Computed values

Task: estimate the r2SCAN result for Ru2MnSi (P4/mmm).
Answer: theoretical band gap 0.0 eV

Task: estimate the r2SCAN result for trigonal K3Mg2CdH9 (P-3m1).
Answer: theoretical band gap 1.6 eV

Task: estimate the mBJ result for LaTlSe2 (R-3m).
Answer: theoretical band gap 2.0 eV

Task: estimate the rev-vdW-DF2 result for trigonal SrScIr2Ga2 (P-3m1).
Answer: theoretical band gap 0.0 eV

Q: What does GW (G0W0@r²SCAN) give for orthorhombic AsPO4 (Pnma)?
A: The theoretical band gap is 7.9 eV.

Q: What does HSE06 give for RbCoSeCl6 (P1)?
A: The theoretical band gap is 1.6 eV.

Measurements on MgZn3O4 (alloy, P63mc) find a band gap of 3.83 eV (film, optical absorption).
Task: estimate the TASK result for cubic MgZn3O4 (P-43m) (at 4 gigapascals).
Answer: theoretical band gap 2.8 eV

Task: estimate the HSE06 result for monoclinic Ba2MnNpS6 (C2/m).
Answer: theoretical band gap 0.3 eV

Q: What does HSE06 give for trigonal RbNaHfCl6 (P-31c)?
A: The theoretical band gap is 5.8 eV.

Q: What does GW (G0W0@r²SCAN) give for GaO (Imm2)?
A: The theoretical band gap is 3.5 eV.

Task: estimate the HSE06 result for orthorhombic zinc tellurite (Pbca).
Answer: theoretical band gap 4.9 eV

Q: What does HSE06 give for the (001) surface plane of tetragonal RhCu (I4_1/amd) (slab thickness = 11.1 Å)?
A: The theoretical band gap is 0.0 eV.

Task: estimate the HSE06 result for triclinic Cs4MnFe3O8 (P1).
Answer: theoretical band gap 2.9 eV

Task: estimate the PBEsol result for InAlSeS (Cm).
Answer: theoretical band gap 0.0 eV

Task: estimate the HSE06 result for monoclinic C8H5LiO4 (P2_1/c).
Answer: theoretical band gap 4.2 eV

Q: What does G0W0@r²SCAN, plus r²SCAN's shift by spin-orbit coupling give for 1:2 ordered perovskite barium magnesium tantalate (r²SCAN-relaxed geometry)?
A: The theoretical band gap is 5.3 eV.

Task: estimate the HSE06 result for monoclinic Ba2Nb2O7 (C2/m) (uniaxial strain ε = +1.5% along [010]).
Answer: theoretical band gap 5.8 eV

Task: estimate the HSE06 result for monoclinic Ca6P2NCl3 (C2/m).
Answer: theoretical band gap 2.6 eV

Task: estimate the HSE06 result for monoclinic KTl2Co2F7 (C2).
Answer: theoretical band gap 4.2 eV

Q: What does HSE06 give for orthorhombic WPO4 (Cmcm) (at 15 gigapascals) (remark: doubtful: a missing or small moment may come from starting with too little spin, or none)?
A: The theoretical band gap is 0.0 eV.

Q: What does HSE06 give for monoclinic RbNiNpSe3 (P2_1/m)?
A: The theoretical band gap is 0.0 eV.

Q: What does HSE06 give for RhAt3 (C2/m)?
A: The theoretical band gap is 1.2 eV.

As measured, RbH (Fm-3m) has a band gap of 4.91 eV (powder, optical transmission).
Q: What does HSE06 give for rock-salt RbH (Fm-3m)?
A: The theoretical band gap is 3.9 eV.

Task: estimate the HSEsol result for cubic TiFe5 (F-43m) (remark: doubtful).
Answer: theoretical band gap 0.0 eV

Q: What does r2SCAN give for orthorhombic Mg2HgS3 (Cmc2_1)?
A: The theoretical band gap is 2.4 eV.

Task: estimate the HSE06 result for trigonal CsFeInH6 (P312).
Answer: theoretical band gap 3.0 eV

In the lab, Mg2SiO4 (Pnma) shows an optical gap of 7.5 eV (forsterite, single crystal, onset of absorption, possibly excitonic, band gap may be higher, optical transmission).
Q: What does HSE06 give for forsterite (magnesium orthosilicate) (Pnma) (r²SCAN-relaxed geometry)?
A: The theoretical band gap is 6.7 eV.

Task: estimate the HSE06 result for rhombohedral manganese(II) titanate (R3c).
Answer: theoretical band gap 3.3 eV

Task: estimate the HSE06 result for orthorhombic CaMn2O5 (Pmmn) (remark: not the ground state).
Answer: theoretical band gap 1.4 eV

Q: What does HSE06 give for orthorhombic FrCaAlF6 (Imma)?
A: The theoretical band gap is 8.8 eV.

In experiments on unstrained SrIn2O4 (tunnel structure, Pnma), the band gap is 3.6 eV.
Task: estimate the PBE0 result for CaFe2O4-type strontium indate (+1.6% (001) biaxial strain, out-of-plane dimension fixed).
Answer: theoretical band gap 4.0 eV

Task: estimate the r2SCAN result for TlAl3Te5 (P213).
Answer: theoretical band gap 1.3 eV